CaMgSbI, freestanding sheet; HSEsol; calculated electronic band gap: 2.1 eV
Ta2Nb2CN [P3m1, No. 156], -2% equibiaxial strain in (0001); PBEsol; calculated electronic band gap: 0.0 eV
MoSSe [Cm, No. 8]; r²SCAN+rVV10; calculated electronic band gap: 1.0 eV [experiment: MoSSe (P3m1): optical gap 1.68 eV (film, 1 layer, photoluminescence)]
LaYSbAs [R3m, No. 160]; HISS; calculated electronic band gap: 0.0 eV
Sc0.5Bi0.5FeO3 [R3c, No. 161], random solid solution; HSE06; calculated electronic band gap: 3.1 eV
demicheleite-(Cl) (bismuth thiochloride), using the r2SCAN-rVV10 relaxed structure; QSGW; calculated electronic band gap: 3.2 eV [experiment: band gap 1.89 eV (SbSI type)]
scheelite zirconium orthogermanate; r²SCAN; calculated electronic band gap: 4.6 eV
ordered In0.5Ga0.5S0.5Te0.5 [P3m1, No. 156]; HSE06+D3(BJ); calculated electronic band gap: 0.5 eV
CdHgZn2S4 [Pm]; HSE06; calculated electronic band gap: 2.0 eV
Tl2(HF2)F [Immm, No. 71]; rev-vdW-DF2; calculated electronic band gap: 3.3 eV
LaScZn2(110) surface [P4/mmm, No. 123], 9.7 Å thick layer; HSE06; calculated electronic band gap: 0.0 eV
Na2PbUSe4 [P2/m, No. 10]; r²SCAN+rVV10; calculated electronic band gap: 0.7 eV
Zr2CdZn6 [P6/mmm, No. 191]; AM05; calculated electronic band gap: 0.0 eV
La5As4Bi [I4/mmm, No. 139]; WC; calculated electronic band gap: 0.0 eV
BaWNF5 [Pna2_1, No. 33]; HSE06; calculated electronic band gap: 4.7 eV
tetragonal perovskite barium lead oxide; r²SCAN; calculated electronic band gap: 0.1 eV